{"compound": "Hg₅Pd₃La₂(110) slab", "space_group": "Ibam, #72", "method": "DFT (r2SCAN)", "surface energy [J/m^2]": 0.70}
{"compound": "cuprite Cu₂O", "system": "sulfur substitutional on oxygen (SO), in the growth that favours it most", "method": "r²SCAN with HSE06 band edges", "defect formation energy of the 0 charge state for EF at the valence band edge [eV]": 0.99}
{"compound": "Pb₂La₅O₁₂", "space_group": "C2/m, #12", "method": "DFT (PBEsol)", "formation energy from the elements [eV per atom]": -2.56}
{"compound": "Li4UO5", "space_group": "I4/m", "method": "DFT (r2SCAN)", "B0 [GPa]": 88}
{"compound": "Ir₂SrAs₂", "space_group": "I4/mmm, #139", "system": "on the lattice of SrNi2As2", "method": "TPSS", "density of states within about 0.2 eV of the Fermi energy [states/eV per atom]": 0.643}
{"compound": "In2MoO5", "space_group": "P21/c", "method": "r²SCAN+U", "largest local moment [μ_B]": 1.05, "saturation magnetisation μ_0M_s [T]": 0.00, "lowest energy among non-FM spin configurations, referenced to FM [meV per magnetic atom]": -194}
{"compound": "ZnPtSc₂(111) slab", "space_group": "Fm3̄m, #225", "system": "top layer Sc, then Pt", "method": "DFT (r2SCAN)", "work function φ [eV]": 2.71}
{"compound": "NiCo₂P₂O₈", "space_group": "C2/m, #12", "method": "r²SCAN+U", "mass density [g cm⁻³]": 4.76, "energy relative to competing phases [meV/atom]": 68}
{"compound": "WLaO₄Cl", "space_group": "Pnma, #62", "method": "hybrid DFT (HSE06)", "calculated direct gap Eg^dir [eV]": 4.73, "calculated band-gap energy (incl. SOC) [eV]": 4.70, "calculated direct band gap with SOC [eV]": 4.70}
{"compound": "ScBiS₃", "space_group": "Pnma, #62", "system": "temperature: 600, bands: hse06, carriers: holes, doping: 19", "method": "strained cells' levels (r²SCAN, without spin-orbit coupling)", "deformation potential constant for holes [eV]": 1.1}
{"compound": "InAuNi₂", "space_group": "Pm3̄m, #221", "method": "hybrid DFT (HSE06)", "remark": "doubtful: it includes the strain energy of another functional's geometry", "formation energy from the elements [eV per atom]": -0.08}
{"compound": "Sr₄LiSi₄N₈F", "space_group": "P4nc, #104", "method": "DFT (r2SCAN)", "energy separation ΔE to the next valence band [eV]": 0.00}
{"compound": "ordered Cd₀.₅Mg₀.₅O", "space_group": "P6₃/mmc, #194", "method": "MACE-MPA-0 (machine-learned potential)", "softest optical mode frequency at q = 0 (negative if unstable) [cm⁻¹]": -51.80}
{"compound": "I4̄2d ZnSiAs₂(110) covered by Pm3̄m TaIr₃(110)", "method": "r²SCAN+rVV10", "shortest nearest-neighbour distance across the interface [Å]": 2.39, "interface dipole [eV]": -0.334}
{"compound": "Al₃Fe₂Si", "space_group": "Fd3̄m, #227", "method": "DFT (r2SCAN)", "F_vib(50 K) [meV/atom]": 49, "F_vib(100 K) [meV/atom]": 48, "F_vib(200 K) [meV/atom]": 39, "F_vib(298 K) [meV/atom]": 21, "F_vib(600 K) [meV/atom]": -75, "F_vib(1000 K) [meV/atom]": -260}
{"compound": "HfTe₅", "space_group": "Cmcm, #63", "method": "HSE06 with spin-orbit coupling", "calculated band gap Eg [eV]": 0.00, "experiment": "band gap = 0.01 eV (single crystal, 4.2 K, magneto-infrared Landau level spectroscopy)"}